First-principles data

Crystal	Space group	Case	Theory	Computed band-gap energy [eV]	experiment
antifluorite Sr₂Si	-	-	DFT-PBE	0.36	-
KRb₂CsS₄	C2	-	DFT-HSE06	3.07	-
ZnBa₂N₂	I4/mmm	-	HSE06@PBE	1.24	-
MnMgS₂	Pbcn	-	DFT-r2SCAN	1.96	-
ZnCdSe₂	P-4m2	-	HSE06@PBE	1.72	ZnCdSe2 (alloy, F-43m): band gap = 2.1 eV (experimental value quoted from Adachi's 2009 compilation)
hexagonal close-packed Ru(0001) slab	-	6.4 Å slab	DFT (LDA)	0.00	bulk Ru (P63/mmc): band gap = 0 eV (a metal, no gap)
GaBP2	P3m1	+1% biaxial strain in the (0001) plane	GW (G0W0@PBE)	1.13	-
CaC2-type BaO₂	-	(001)-plane biaxial strain: +2.4%, cell clamped out of plane	PBE0@PBE	4.59	-
BiScO2Br2	P4mm	-	DFT-HSE06	3.83	-
3R-GaCuO₂	-	-	an optimally tuned hybrid with spin-orbit coupling	2.98	band gap = 2.55 eV (powder, optical absorption)
AlBNAs	R3m	-1% (0001) biaxial strain	DFT-PBEsol	0.00	-
Al2SeS	P-6m2	-	GW (G0W0@PBEsol)	2.15	-
Ti₂HfCN₂	P-3m1	-	DFT-PBEsol	0.00	-
Ti₅Cu₁₃Se₁₆	Pmm2	-	r2SCAN+rVV10	0.28	-
SeI2	P42/mnm	-	DFT-HSE06	1.47	-
CuCo	Pm-3m	using the CoPd cell parameters	DFT-PBEsol	0.00	-